{"compound": "Be₈Se₅S₃", "space_group": "I4̄m2, no. 119", "method": "GGA-PBEsol", "highest zone-centre vibration of the computed cell [cm⁻¹]": 634.6, "energy of mixing from BeSe and BeS in the F-43m structure [meV/atom]": 14.45}
{"compound": "Rb2CrO3", "space_group": "Pbcn", "method": "r²SCAN+U", "density [g/cm³]": 4.40, "energy above competing phases [meV/atom]": 12}
{"compound": "Ta2VC2", "space_group": "R-3m", "method": "r²SCAN", "formation energy [eV per atom]": -0.62}
{"compound": "Cs2WZn2As4", "space_group": "P42/mcm", "method": "r²SCAN+rVV10", "formation energy [eV per atom]": -0.44}
{"compound": "Cu (copper)", "space_group": "Fm3̄m, no. 225", "system": "-2.4% equibiaxial strain in (001)", "method": "r²SCAN", "resistivity from phonons at 300 K (in the basal plane) [μΩ cm]": 1.655, "resistivity from phonons at 300 K (along c) [μΩ cm]": 1.643, "electron-phonon coupling constant λ": 0.123, "electrons' mean free path at 300 K [nm]": 40.85, "expt.": "unstrained Cu (Fm-3m): resistivity = 1.678 μΩ cm (polycrystal, 293 K, handbook value), electron–phonon coupling constant = 0.13 (tunnelling); unstrained Cu (cubic, Fm-3m): resistivity = 1.68 μΩ cm (293 K)"}
{"compound": "ZrCl₂ (zirconium(II) chloride)", "space_group": "P3m1, no. 156", "method": "r²SCAN+rVV10", "density [g/cm³]": 4.23, "energy above competing phases [meV/atom]": 116, "cohesive energy [eV/atom]": 4.79, "states at Fermi level [per eV per atom]": 0.27}
{"compound": "LiBa(CO3)F", "space_group": "P-6", "method": "r²SCAN", "net magnetic moment [μB per atom]": 0.00}
{"compound": "zinc-blende AlAs", "space_group": "F-43m", "system": "at 2 GPa", "method": "GGA-PBE", "calculated smallest direct gap [eV]": 2.000, "expt.": "AlAs (F-43m) at ambient pressure: smallest direct gap = 3.13 eV"}